[measured] LiCoO2 (LT, cubic spinel-type, Fd-3m, Z = 16): unit-cell volume = 512.4 Å³
[measured] Fe2O3 (hematite, R-3c, hexagonal axes, Z = 6, XRD database card): unit-cell volume = 301.3 Å³
[measured] CeMgTl (P-62m, Z = 3, diffraction): unit-cell volume = 245.9 Å³
[measured] Tm2Mn2O7 (Fd-3m, 88 atoms per cell, powder, X-ray diffraction): unit-cell volume = 954.7 Å³